Simulation summary

KBS$_{2}$O$_{8}$ [P4/ncc, #130], evaluated at temperature T = 600 K by DFT-r2SCAN -> 50% thermal conductivity accumulation frequency at 100 nm grain size 75 cm^-1, 90% thermal conductivity accumulation frequency at 100 nm grain size 696 cm^-1
C$_{5}$H$_{5}$F$_{3}$GaN [P2$_{1}$/c, #14] by rVV10 -> cell volume per atom 10.5 Å³ per atom
AlB2-type HfB2 [P6/mmm], dilute Cu solute by DFT-r2SCAN (remark: it replaces B) -> enthalpy of solution at saturation 1.14 eV, ΔV on adding the solute 9.3 Å³ per solute atom
InCr(BO$_{3}$)$_{2}$ [R$\bar{3}$, #148] by r2SCAN+U -> effective density of states in the valence band at room temperature 4.9e+20 cm^-3, energy separation to the next valence band of the same spin 0.17 eV, energy offset to the valence-band maximum of the other spin channel 0.81 eV
Hf$_{4}$BN$_{3}$ [Pm$\bar{3}$m, #221] by DFT-HSE06 -> average DOS within approximately ±0.2 eV of the Fermi level 0.240 states/eV per atom
La2ScZrPt2 [Ibam] by DFT-r2SCAN -> maximum ρλ over the transport axes 17.7 ×10⁻¹⁶ Ω m²
TaHf$_{2}$Mo$_{3}$Al$_{2}$ [C2, #5] by DFT-r2SCAN -> average of the 14 shortest interatomic distances from the Hf site 3.005 angstrom
Heusler Cu$_{2}$ZrAl, gap: HSE06, wavelength: 365, period: 100, width: 30, height: 150 by PBEsol, with independent particles -> n (film, λ = 365 nm) 3.27, imaginary part of the film's refractive index at 365 nm 2.45
CoAsTe [P2$_{1}$/c, #14] by DFT-r2SCAN -> small-sphere absorption in water over the 400–700 nm range 7.2 μm²/μm³, small-sphere absorption in water over the 700–1350 nm range 1.7 μm²/μm³
Cr$_{2}$Os$_{7}$C [P$\bar{6}$m2, #187] by DFT-HSE06 -> computed VBM–CBM gap 0.00 eV
BaCdPt$_{2}$Al [I$\bar{4}$m2, #119], in the BaCdPt$_{2}$In lattice by HSEsol -> lowest zone-center optical phonon frequency (negative if imaginary) 57.17 cm^-1
(11$\bar{2}$0)-oriented wurtzite copper(I) iodide surface [P6$_{3}$mc, #186], CuI termination above CuI, from the bulk band edges by DFT-HSE06 -> surface ionization potential 5.49 eV [measured: CuI (F-43m): surface ionisation energy = 6 eV (photoemission threshold)]
Tl$_{2}$Ag$_{2}$NpS$_{4}$ [C2/m, #12] by DFT-r2SCAN -> Bader volume averaged over Tl sites 30.1 Å³, Bader volume averaged over Ag sites 18.3 Å³, Bader volume averaged over Np sites 19.1 Å³, Bader volume averaged over S sites 26.1 Å³
Pd$_{7}$GaP$_{2}$Te$_{2}$ [I4/mmm, #139] by DFT-r2SCAN -> interband ε$_{2}$ at 3 eV 8.9, interband ε$_{2}$ at 5 eV 4.8
La$_{2}$NiRhO$_{6}$ [P2$_{1}$/c, #14] by r2SCAN+U -> maximum sphere-projected spin moment 1.65 Bohr magnetons, energy of the lowest competing magnetic order relative to the lowest altermagnetic order -3.7 meV per magnetic atom
BiSiSe3 [R-3] by r2SCAN+rVV10 -> 6s-projected electron count per Bi site in the occupied bands 2.0, DOS-weighted average of E − E$_{VBM}$ over occupied Bi 6s states -10.72 eV, 6p-projected electron count per Bi site in the occupied bands 2.3, 3p-projected electron count per Si site in the occupied bands 2.4, 4p-projected electron count per Se site in the occupied bands 4.5, DOS-weighted average of E − E$_{VBM}$ over occupied Se 4p states -2.92 eV
K$_{2}$MnFeCl$_{6}$ [I4/m, #87] by r2SCAN+U shifted to the HSE06 gap -> refractive index at 589 nm (E ⊥ c) 1.77, real part of the refractive index for E ∥ c at 589 nm 1.79
post-aragonite barium carbonate, Cu interstitial defect, growth conditions giving the lowest defect formation energy by r2SCAN with HSE06 band edges (remark: further charges may be stable) -> formation energy at the VBM for charge state +1 0.42 eV, formation energy at the VBM for charge state 0 5.14 eV, formation energy at the VBM for charge state -1 9.23 eV
Na2AgNbO4 [I-42m] by MACE-MPA-0 (machine-learned potential) -> lowest zone-center optical phonon frequency (negative if imaginary) 32.78 cm^-1
Na$_{3}$Ho$_{2}$BiO$_{6}$ [C2/m, #12] by DFT-r2SCAN -> distance between the nearest holmium and oxygen atoms 2.27 angstrom, distance between the nearest bismuth and oxygen atoms 2.39 angstrom, distance between the nearest sodium and oxygen atoms 2.44 angstrom
rhombohedral nickel subsulfide by DFT-r2SCAN (remark: without LO-TO splitting) -> highest Γ-point phonon frequency 357 cm^-1 [measured: highest zone-centre phonon = 351 cm⁻¹ (Raman)]
CsRbO2 [C2221] by MACE-MPA-0 (machine-learned potential) -> polycrystalline shear modulus in the Voigt-Reuss-Hill approximation 6.43 GPa, Young's modulus (Voigt–Reuss–Hill average) 17.47 GPa, frequency of the highest optical mode at Γ in the computed cell 753.7 cm^-1, mixing energy relative to CsO and RbO in the Cmce structure 12.04 meV per atom, Voigt-Reuss-Hill Poisson ratio ν$_{VRH}$ 0.358, polycrystalline longitudinal elastic wave velocity v$_{l}$ 2.714 km/s
Ge2OF4 [Cc] by r2SCAN+rVV10 -> hole eff. mass (5° from [10$\bar{1}$]) 4.0 m_0, hole eff. mass (7° from [101]) 6.0 m_0
potassium selenate tellurate (K$_{2}$(H$_{6}$TeO$_{6}$)(SeO$_{4}$)) [C2/c, #15] by DFT-r2SCAN -> average frequency weighted by the K partial VDOS 104 cm^-1, average frequency weighted by the H partial VDOS 1653 cm^-1, average frequency weighted by the Te partial VDOS 237 cm^-1, average frequency weighted by the Se partial VDOS 328 cm^-1, average frequency weighted by the O partial VDOS 436 cm^-1
Cu$_{2}$GaAlO$_{4}$ [P$\bar{3}$m1, #164], evaluated at temperature T = 300 K by DFT-r2SCAN -> 50% quantile of the κ$_{L}$-weighted phonon frequency distribution 72 cm^-1, 90% quantile of the κ$_{L}$-weighted phonon frequency distribution 289 cm^-1
BaMgAg [P4/nmm, #129] by DFT-r2SCAN -> phonon-limited basal-plane resistivity at room temperature 29.63 μΩ-cm, c-axis electron-phonon resistivity at room temperature 127.1 μΩ-cm, EPC constant λ 0.686, 300 K electron mean free path 4.952 nm
Hg$_{5}$Se$_{4}$Te [P3m1, #156] by Stillinger-Weber (force field) -> cell volume per atom 29.2 Å³ per atom
Ba$_{6}$ZrO$_{8}$ [I4/mmm, #139] by DFT-PBEsol -> computed largest energy gap near the Fermi level 2.685 eV, computed gap between the highest occupied and lowest unoccupied levels 2.685 eV
Sr$_{3}$MnAs$_{3}$ [Pnma, #62], evaluated at temperature T = 300 K by r2SCAN+rVV10 (remark: metallic, and in good metals electrons carry most of the heat; the lattice part leaves out scattering by electrons, so may be too high) -> lattice contribution to the thermal conductivity parallel to a 0.89 W/(m·K), lattice thermal conductivity along the b axis 2.3 W/(m·K), lattice thermal conductivity κ$_{l}$ in the c direction 1.2 W/(m·K)
Ag$_{2}$Ga$_{2}$GeO$_{6}$ [C2/m, #12] by r2SCAN with spin–orbit coupling -> intrinsic Seebeck coefficient at 900 K with DOS scattering -799 μV K⁻¹
lanarkite-type dilead molybdate, Mo-site W, 16.7% W substitution by DFT-HSE06 -> computed largest energy gap near the Fermi level 4.094 eV, computed gap between the highest occupied and lowest unoccupied levels 4.094 eV [measured: undoped Pb2MoO5 (C2/m): band gap = 4.25 eV (single crystal, optical absorption edge)]
CsNbB2O6 [Pmn21], on the r2SCAN structure by B3LYP -> computed VBM–CBM gap 5.15 eV